Calculated properties

HSE06 hybrid DFT run on quartz (SiO2) (P3_221), complex formed by a hydrogen interstitial defect and a fluorine interstitial defect finished: magnetic moment (q = +1) = 1 Bohr magnetons, magnetic moment (q = 0) = 0 Bohr magnetons, magnetic moment (q = -2) = 0 Bohr magnetons
r2SCAN meta-GGA run on TiCo2Ga5 (I4/mmm) finished: bare Drude plasma energy = 3.00 eV, lowest unscreened intraband plasma energy over electric-field directions = 2.43 eV, lowest plasmon excitation energy = 15.96 eV, α_s (opaque sample) = 46 %, VLT (10 nm film) = 17 %, hyperbolic bandwidth = 0.00 eV
HSE06 hybrid DFT run on BaFe(BO3)2 (P-1) finished: maximum magnitude of the atomic-sphere moment μ(Fe) = 3.50 Bohr magnetons
r²SCAN with HSE06 band edges run on IrSbAs (P2_1/c), oxygen atom occupying an arsenic lattice site finished: ε(+1/-1) − E_v = 0.63 eV, E_c − ε(+1/-1) = 0.65 eV
r²SCAN+rVV10 run on Fm-3m NdTe (100)/P6_3mc CdSe (10-10) (remark: this method failed a lab check: work of separation) finished: ideal work of separation = 0.73 J m⁻²
r2SCAN meta-GGA run on BaLa2RuO7 (P21/c) finished: main component V_zz of the EFG tensor at Ba = 7.90 ×10²¹ V/m², asymmetry parameter η of the Ba EFG tensor = 0.81, abs(C_Q) for Ba = 45.1 MHz, position of the highest-frequency peak in the barium NQR spectrum = 24.8 MHz, main component V_zz of the EFG tensor at Ru = -8.34 ×10²¹ V/m², asymmetry parameter η of the Ru EFG tensor = 0.32
r2SCAN meta-GGA run on ZnAu2O4 (I4_1/amd), at 300 kelvin finished: 50% thermal conductivity accumulation frequency = 59 cm-1, 90% thermal conductivity accumulation frequency = 157 cm-1
PET-OMat-S (machine-learned potential) run on SrPd2P2 (P4/mmm) (remark: without LO-TO splitting) finished: top zone-centre optical mode = 313 cm-1
r²SCAN+rVV10 with HSE06 band edges run on Sc2CF2 (P-3m1), oxygen atom occupying a fluorine lattice site, at the allowed chemical potentials that minimize its formation energy (remark: further charges may be stable) finished: formation energy at the VBM for charge state -1 = 2.15 eV
r²SCAN+rVV10 run on La4AuSe2S (P2/m) finished: worst-axis resistivity scaling figure of merit ρ_0 × λ = 31.5 ×10⁻¹⁶ Ω m²
r²SCAN+rVV10 run on Ba2Pt4AgBi3 (P-4m2) finished: Fermi-level DOS projected onto Ba 5d orbitals (per eV per Ba atom) = 0.43, Fermi-level DOS projected onto Pt 5d orbitals (per eV per Pt atom) = 0.34, Fermi-level DOS projected onto Ag 4d orbitals (per eV per Ag atom) = 0.053, Fermi-level DOS projected onto Bi 6s orbitals (per eV per Bi atom) = 0.045, Fermi-level DOS projected onto Bi 6p orbitals (per eV per Bi atom) = 0.48
r2SCAN meta-GGA run on (100)-oriented AgNiO2 surface (C2/m), 10.4 Å slab finished: surface ionization potential = 5.36 eV
r²SCAN with HSE06 band edges run on ordered Mg0.2Zn0.8S (P3m1), lithium atom occupying a zinc lattice site, 1a position (0, 0, 0.8), optimal growth conditions for forming this defect (remark: further charges may be stable) finished: formation energy ΔE_f with the Fermi level at the center of the bandgap = -0.18 eV
r2SCAN meta-GGA run on hafnon (HfSiO4), complex formed by an yttrium atom occupying a hafnium lattice site and a phosphorus atom occupying a silicon lattice site finished: E_b ((P_{Si}–Y_{Hf})[0] from P_{Si}[+1] + Y_{Hf}[-1], isolated defects minus complex) = 0.47 eV, E_b ((P_{Si}–Y_{Hf})[-2] from P_{Si}[-1] + Y_{Hf}[-1], isolated defects minus complex) = 0.00 eV
r²SCAN+rVV10 run on amorphous 35.3La2O3·33.1SiO2·23ZrO2·8.6Sc2O3 (remark: a learned potential made the glass) finished: harmonic lattice specific heat C_V at 100 K = 0.189 J/g·K, harmonic lattice specific heat C_V at 150 K = 0.275 J/g·K, harmonic lattice specific heat C_V at 200 K = 0.339 J/g·K, harmonic lattice specific heat C_V at 250 K = 0.385 J/g·K, harmonic lattice specific heat C_V at 300 K = 0.419 J/g·K, harmonic lattice specific heat C_V at 400 K = 0.464 J/g·K
r2SCAN meta-GGA run on Ca6TiO8 (Fm-3m) finished: electronic part of the relative permittivity at the r²SCAN level = 3.58
HSE06 + SOC run on BaCuSeF (P4/nmm), electrons finished: Seebeck coefficient α for a doping density of 1e+18/cm³ at 300 K = -405 μV K⁻¹, Seebeck coefficient α for a doping density of 1e+19/cm³ at 300 K = -214 μV K⁻¹, Seebeck coefficient α for a doping density of 1e+20/cm³ at 300 K = -71 μV K⁻¹
r2SCAN meta-GGA run on Y4Ga5Ge2 (P2/m) finished: reflectance at a wavelength of 450 nm = 50 %, reflectance at a wavelength of 550 nm = 48 %, reflectance at a wavelength of 633 nm = 51 %, reflectance at a wavelength of 650 nm = 51 %
r²SCAN+rVV10 shifted to the HSE06 gap run on LiScPaSe4 (Imma) finished: theoretical absorption onset relative to the band gap = 0.12 eV, direct optical absorption onset E_onset at 10 μm⁻¹ = 3.81 eV, direct absorption coefficient at 589 nm = 2.3 per μm, ideal solar cell efficiency η (thickness L = 0.5 μm, direct absorption) = 21.5 %
r²SCAN+rVV10 run on CoPdSb6 (C2/m) finished: N(E_F) with SOC = 0.41 per eV per atom
r2SCAN meta-GGA run on HfTa3C2 (P-3m1) finished: reflectance at a wavelength of 450 nm = 44 %, reflectance at a wavelength of 550 nm = 47 %, reflectance at a wavelength of 633 nm = 49 %, reflectance at a wavelength of 650 nm = 49 %
DFT (PBEsol) run on Fe4CoPd2Ni (I4/mmm), biaxially strained by +1.2% in the (001) plane finished: average volume per atom = 12.2 Å³ per atom
r²SCAN+U shifted to the HSE06 gap run on RbTl2UCl6 (R3) finished: n_⊥c (λ = 589 nm) = 1.82, c-axis refractive index at 589 nm = 1.81
r²SCAN + SOC run on Sn3SeS2 (P-3m1), electrons (remark: The undoped crystal's own electrons and holes change the coefficient by 10 μV/K or more up to 10¹⁸ per cm³ at 300 K, up to 10¹⁹ at 600 K and up to 10²⁰ at 900 K, and the second set's often at heavier doping and lower temperature too. Those values hang on the gap, and on giving electrons and holes the same relaxation time. r2SCAN usually makes a gap too narrow. HSE06 gives these bands a gap of 0.16 eV) finished: maximum power factor divided by relaxation time at 600 K = 52 ×10¹⁰ W/(m K² s), maximum power factor divided by relaxation time at 900 K = 78 ×10¹⁰ W/(m K² s)
revTPSS run on rock-salt RbCl (Fm-3m) finished: average volume per atom = 37.4 Å³ per atom [experimental value: volume 35.60 Å³/atom (diffraction)]
r2SCAN meta-GGA run on La3RhPd2In3 (P-62m) finished: abs(C_Q) for In = 62.0 MHz, position of the highest-frequency peak in the indium NQR spectrum = 9.71 MHz
DFT-LDA run on WB2 (Pmmn) finished: average volume per atom = 9.2 Å³ per atom [experimental value: WB2 (P6/mmm): volume 8.03 Å³/atom (diffraction)]
r2SCAN meta-GGA run on ScPd4In3 (I4/mmm) finished: reflectance at a wavelength of 450 nm = 47 %, reflectance at a wavelength of 550 nm = 52 %, reflectance at a wavelength of 633 nm = 51 %, reflectance at a wavelength of 650 nm = 52 %
HSE06 + SOC run on Cd(H2PO3)2·H2O (P-1), holes finished: maximum power factor divided by relaxation time at 300 K = 10 ×10¹⁰ W/(m K² s), maximum power factor divided by relaxation time at 600 K = 15 ×10¹⁰ W/(m K² s), maximum power factor divided by relaxation time at 900 K = 17 ×10¹⁰ W/(m K² s)
r²SCAN+rVV10 run on a-Hf0.64Sr0.22Sc0.14O1.286N0.282 (remark: a learned potential made the glass) finished: electronic dielectric constant = 4.34, static dielectric constant ε_0 = 19.4
r2SCAN meta-GGA run on Ga2GeO4 (Ama2) finished: average volume per atom = 14.7 Å³ per atom
r²SCAN+rVV10 run on a-(ZnO)0.74(SnO2)0.26 (remark: a learned potential made the glass) finished: Cahill-Watson-Pohl minimum thermal conductivity at T = 300 K = 0.97 W/(m K), Cahill-Pohl minimum thermal conductivity at high temperature = 1.1 W/(m K), compressional wave velocity = 5.18 km s⁻¹, shear wave velocity = 2.58 km s⁻¹